[r2SCAN + SOC] CdMgTeSe (R3m, no. 160), hole transport: maximum PF/τ at 300 K = 5.6 ×10¹⁰ W/(m K² s), maximum PF/τ at 600 K = 11 ×10¹⁰ W/(m K² s), maximum PF/τ at 900 K = 17 ×10¹⁰ W/(m K² s)
[DFT (r2SCAN)] Zn2Sn4S3Se3 (C2/m, no. 12), at a pressure of 3 GPa: V/N = 22.1 Å^3/atom
[r2SCAN with HSE06 band edges] CaBaO2 (Pnma, no. 62), point defect N_O, Wyckoff 4c, x = 0.22, y = 0.25, z = 0.48, in the chemical potential limit that most favors the defect: E_form at the VBM (q = 0) = 1.31 eV, E_form at the VBM (q = -1) = 3.44 eV
[DFT (r2SCAN)] Pd5Fe (Cmmm, no. 65): V/N = 14.6 Å^3/atom
[hybrid DFT (HSE06)] Ni3SiS4 (C2): calculated Eg (direct) = 1.21 eV
[DFT (r2SCAN)] IrBaTl2O6 (Pmn21, no. 31): total magnetic moment per atom = 0.11 μ_B/atom
[DFT (r2SCAN)] GaZn4Au3Y2 (P-4m2, no. 115) (remark: metallic, and in good metals electrons carry most of the heat): B/G ratio = 5.05, speed of longitudinal sound waves = 3.63 km/s, transverse acoustic velocity = 1.44 km/s, average acoustic velocity = 1.63 km/s, Debye temperature = 182 K, theoretical minimum κL = 0.51 W/m·K
[DFT (r2SCAN)] Au2YBa (P4/mmm, no. 123): V/N = 27.0 Å^3/atom
[DFT (r2SCAN)] Ga5MgO8 (F-43m, no. 216): imaginary part of the interband dielectric function at 3 eV = 0.56, imaginary part of the interband dielectric function at 5 eV = 0.12
[DFT (r2SCAN)] Ti6Ca2O11N2 (Cm, no. 8): hole effective mass along [010] = 10 m0, hole effective mass mh* at 24° to the [101] axis = 16 m0
[r2SCAN+rVV10] TiCs2Te3 (Cmcm, no. 63): electric field gradient (EFG) Vzz at cesium nuclei = 6.08 ×10²¹ V/m², asymmetry parameter of the electric field gradient at Cs = 0.59, absolute value of the nuclear quadrupole coupling constant of cesium = 0.505 MHz, highest zero-field quadrupole resonance frequency of the Cs nuclei = 0.104 MHz, electric field gradient (EFG) Vzz at titanium nuclei = -1.34 ×10²¹ V/m², asymmetry parameter of the electric field gradient at Ti = 0.61
[r2SCAN+rVV10 with HSE06 band edges] AuAsS (Pca21, no. 29), point defect Br_S, in the growth limit that most favours this defect: ΔHf (EF = E_VBM + Eg/2) = 1.77 eV
[DFT (LDA)] Cu2ZnGeS2Se2 (Pmn21), (010) surface, 13.2 Å film: calculated energy band gap = 0.58 eV [experiment: Cu2ZnGeS2Se2 (alloy, I-4): band gap = 1.69 eV (film, external quantum efficiency edge)]
[DFT (r2SCAN)] AgK3Te2 (Ibam, no. 72): ρ_calc = 3.10 g/cm3, cohesive energy Ec = 2.59 eV per atom
[HSE06, on the structure from r2SCAN, of the electrons alone, at long wavelengths] CsK2ScP2O8 (P-3m1, no. 164): n_HSE06 = 1.654, optical birefringence from the HSE06 hybrid functional = 0.030
[r2SCAN with HSE06 band edges] Ca2P2S6 (P21/c), interstitial H (remark: further charges may be stable): zero-phonon line for electron capture in charge state 0 = 2.20 eV, reorganisation energy λ for electron capture by a centre of charge 0 = 1.50 eV, emission peak energy for radiative electron capture in charge state 0 = 0.70 eV, 300 K emission peak width (FWHM) for capture of a CBM electron by the 0 charge state = 0.68 eV
[DFT (r2SCAN)] Ga2PdIrSr (P4/nmm, no. 129): average atomic basin volume of strontium from Bader analysis = 17.9 Å^3, average atomic basin volume of iridium from Bader analysis = 23.1 Å^3, average atomic basin volume of palladium from Bader analysis = 24.5 Å^3, average atomic basin volume of gallium from Bader analysis = 16.0 Å^3
[DFT (r2SCAN)] ZnRb2F6 (Fm-3m, no. 225): B/G ratio = 2.18, speed of longitudinal sound waves = 2.96 km/s, transverse acoustic velocity = 1.58 km/s, average acoustic velocity = 1.77 km/s, Debye temperature = 205 K, theoretical minimum κL = 0.52 W/m·K
[DFT (r2SCAN)] Al7Au3Lu (R-3c, no. 167): lightness in the CIE L*a*b* color space = 81, CIE 1976 a* coordinate = 0.00, color parameter b* = 0.00, CIE 1976 a,b chroma = 1
[r2SCAN+U] Ba3Cu2RuO9 (C2/m): largest on-site spin moment (sphere-integrated) = 0.68 Bohr magnetons
[DFT (r2SCAN)] ZrHfO4 (Pc, no. 7), V_Hf–V_O pair, ordered alloy phase (remark: v_Hf–v_O(-4) may not be converged): transition level ε(3-/4-) measured from the VBM = 4.52 eV
[r2SCAN+rVV10 shifted to the HSE06 gap] Ca5GeSe6 (C2/m): photon energy at which the direct absorption coefficient reaches 1 μm⁻¹ = 3.46 eV, calculated absorption onset relative to the band gap = 0.54 eV, photon energy at which the direct absorption coefficient reaches 10 μm⁻¹ = 3.86 eV, α at 589 nm (direct transitions only) = 0.00 per μm, limiting efficiency of a 0.5-micrometre-thick solar cell based on the direct absorption spectrum = 1.3 %
[r2SCAN+U] Mn2VO7P (Cm, no. 8): E_hull = 0.0 meV atom⁻¹, ρ_calc = 3.81 g/cm3
[HSE06 + SOC] Rb2SrSe2O8 (R-3m, no. 166), electron carriers: Seebeck coefficient at 300 K and a carrier concentration of 1e+18 cm⁻³ = -401 μV K⁻¹, Seebeck coefficient at 300 K and a carrier concentration of 1e+19 cm⁻³ = -211 μV K⁻¹, Seebeck coefficient at 300 K and a carrier concentration of 1e+20 cm⁻³ = -67 μV K⁻¹
[DFT (r2SCAN)] La12Cr5C15 (P-62m): DOS at EF = 0.19 per eV per atom
[r2SCAN with HSE06 band edges] CdMg5S6 (C2/m, no. 12), point defect S_i: 300 K emission peak width (FWHM) for capture of a CBM electron by the +1 charge state = 0.40 eV
[r2SCAN with HSE06 band edges] AgZnVO4 (I-4), Nd on Ag's site, in equilibrium with the phases into which the crystal would decompose (remark: further charges may be stable): E_form at the VBM (q = +2) = -0.77 eV, E_form at the VBM (q = +1) = 1.54 eV, E_form at the VBM (q = 0) = 4.32 eV
[PET-OMat-S (machine-learned potential)] InGa3BSb5 (R3m): V/N = 28.8 Å^3/atom
[DFT (r2SCAN)] TiAlSi (Cmcm): V/N = 14.9 Å^3/atom
[DFT (r2SCAN)] Cu6Hf2Mg (P6/mmm, no. 191): DOS at EF = 0.57 per eV per atom
[DFT (r2SCAN)] Pd6La2Sb (C2/m, no. 12): absolute value of the nuclear quadrupole coupling constant of antimony = 43.1 MHz, highest zero-field quadrupole resonance frequency of the Sb nuclei = 12.8 MHz
[DFT (r2SCAN)] CuHgPS4 (Pna21), (100) surface: surface energy per unit area = 0.07 J/m2